{"compound": "BeZnS2", "space_group": "P-4m2", "method": "LDA", "harmonic mean of the directional hole effective masses [m0]": 0.428}
{"compound": "defect chalcopyrite CdGa2S4", "space_group": "I-4", "system": "at 6 GPa", "lab value": "CdGa2S4 (I-4) at ambient pressure: a = 5.555, c = 10.19 Å (single crystal); CdGa2S4 (defect chalcopyrite, I-4) at ambient pressure: density = 3.97 g/cm³ (298 K)", "method": "PBEsol", "a [Å]": 5.286, "lattice parameter c [Å]": 9.910, "volumetric mass density [g/cc]": 4.559, "average nearest-neighbour interatomic distance [Å]": 2.278, "shortest bond length from Ga to its first coordination sphere [Å]": 2.245, "longest center-to-vertex distance in the Ga coordination polyhedron [Å]": 2.261}
{"compound": "YZnAl", "space_group": "Imma", "method": "r2SCAN", "volumetric mass density [g/cc]": 5.15, "formation energy with respect to competing phases [meV atom⁻¹]": 36, "cohesive energy (E_coh) [eV/atom]": 3.55, "DOS at EF [per eV per atom]": 0.64}
{"compound": "cubic Sn3Ca", "space_group": "#221", "lab value": "formation enthalpy = -180 kJ/mol (at 298 K)", "method": "r2SCAN", "formation enthalpy [eV/atom]": -0.36}
{"compound": "triclinic V5F12", "space_group": "#2", "method": "r2SCAN+rVV10", "largest local moment [μ_B]": 2.02, "magnetization [T]": 0.73, "spin polarization ratio at the Fermi energy (absolute value) [%]": 100, "E(lowest non-FM order) − E(FM) [meV per magnetic atom]": 17.1}
{"compound": "tetragonal Pb2Pt7Gd", "space_group": "#139", "method": "r2SCAN", "remark": "the magnetic order is undecided", "largest local moment [μ_B]": 6.98, "magnetization [T]": 0.00, "spin polarization ratio at the Fermi energy (absolute value) [%]": 0.0, "E(lowest non-FM order) − E(FM) [meV per magnetic atom]": -2}
{"compound": "FeCl3", "space_group": "P63/mcm", "method": "r2SCAN+U+rVV10", "calculated direct gap Eg^dir [eV]": 1.87}
{"compound": "KFePO4", "space_group": "Pmn21", "method": "r2SCAN+U+rVV10", "calculated E_gap [eV]": 2.75}
{"compound": "cubic Ni4H3", "space_group": "#221", "method": "PBE", "largest local moment [μ_B]": 0.10, "magnetization [T]": 0.07, "spin polarization ratio at the Fermi energy (absolute value) [%]": 29, "E(lowest non-FM order) − E(FM) [meV per magnetic atom]": 0.0}
{"compound": "rhombohedral PbBr3", "space_group": "#148", "method": "r2SCAN", "volume per atom [A^3/atom]": 34.5}
{"compound": "rhombohedral Mn3Na2I8", "space_group": "#166", "method": "r2SCAN+U+rVV10", "largest local moment [μ_B]": 4.63, "magnetization [T]": 0.00, "E(lowest non-FM order) − E(FM) [meV per magnetic atom]": -1}
{"compound": "cubic InCdCa2", "space_group": "#225", "method": "PBEsol", "volumetric mass density [g/cc]": 4.72, "DOS at EF [per eV per atom]": 0.54}